First-principles data

[r2SCAN] SrCu2F6 in Pbcn, no. 60: largest atomic moment = 0.75 μB, magnetisation = 0.00 T, lead of parallel spins over the best other order = -13 meV per magnetic atom
[r2SCAN] MnSn4 in Im-3m, no. 229: largest atomic moment = 3.71 μB, magnetisation = 0.35 T, size of the spin polarisation at Fermi level = 27 %, lead of parallel spins over the best other order = 187 meV per magnetic atom
[HSE06] orthorhombic lithium superoxide: largest atomic moment = 0.29 μB, magnetisation = 0.00 T, lead of parallel spins over the best other order = -26 meV per magnetic atom
[r2SCAN+rVV10] Ti2V3P5 in Pmma, no. 51: largest atomic moment = 1.25 μB, magnetisation = 0.00 T, size of the spin polarisation at Fermi level = 0.00 %
[r2SCAN] C14 TiZn2: largest atomic moment = 1.09 μB, magnetisation = 0.36 T, size of the spin polarisation at Fermi level = 5 %, lead of parallel spins over the best other order = 51 meV per magnetic atom
[r2SCAN+U] Ni3VO5 in P-1, no. 2: largest atomic moment = 1.69 μB, magnetisation = 0.00 T, lead of parallel spins over the best other order = -51 meV per magnetic atom
[r2SCAN] zirconium monoboride (ZrB) in Cmcm, no. 63 (remark: the magnetic order is undecided): largest atomic moment = 0.09 μB, magnetisation = 0.10 T, size of the spin polarisation at Fermi level = 33 %, lead of parallel spins over the best other order = 3 meV per magnetic atom
[r2SCAN+rVV10] In3NbS6 in Cm, no. 8: largest atomic moment = 0.43 μB, magnetisation = 0.00 T, lead of parallel spins over the best other order = -2 meV per magnetic atom
[r2SCAN] Ba4AsS2 in Cmcm, no. 63 (remark: the magnetic order is undecided): largest atomic moment = 0.08 μB, magnetisation = 0.04 T, size of the spin polarisation at Fermi level = 51 %
[r2SCAN] TiCoGa5 in P4/mbm: largest atomic moment = 1.59 μB, magnetisation = 0.00 T, size of the spin polarisation at Fermi level = 0.00 %, lead of parallel spins over the best other order = -20 meV per magnetic atom
[r2SCAN+U] La3Mn2Os3O14 in C2, no. 5: largest atomic moment = 4.07 μB, magnetisation = 0.00 T, lead of parallel spins over the best other order = -40 meV per magnetic atom
[r2SCAN] vanadium monosulfide (VS) in P6_3/mmc, no. 194: largest atomic moment = 2.22 μB, magnetisation = 0.00 T, lead of parallel spins over the best other order = -354 meV per magnetic atom
[r2SCAN] Fe2CoNi in Fm-3m, no. 225: largest atomic moment = 3.13 μB, magnetisation = 2.24 T, size of the spin polarisation at Fermi level = 79 %, lead of parallel spins over the best other order = 166 meV per magnetic atom
[r2SCAN] SrMn3InAl7Te16 in P1, no. 1: largest atomic moment = 4.41 μB, magnetisation = 0.00 T, lead of parallel spins over the best other order = -5 meV per magnetic atom
[HSE06] ZnCoFe4O8 in F-43m, no. 216: largest atomic moment = 4.05 μB, magnetisation = 1.32 T, lead of parallel spins over the best other order = -55 meV per magnetic atom [measured: Co0.5Zn0.5Fe2O4 (alloy, Fd-3m): saturation moment per atom = 0.8286 μB (nanostructure, 4 K, VSM to 10 T)]
[r2SCAN+U] vanadium monoxide (VO) in P6_3/mmc, no. 194: largest atomic moment = 2.11 μB, magnetisation = 0.00 T, lead of parallel spins over the best other order = -508 meV per magnetic atom